Ge2SSe [Pmc2_1] | HSE06 | computed bandgap 1.60 eV; vs measured: Ge2SSe (alloy, Pnma): band gap = 1.28 eV (optical absorption)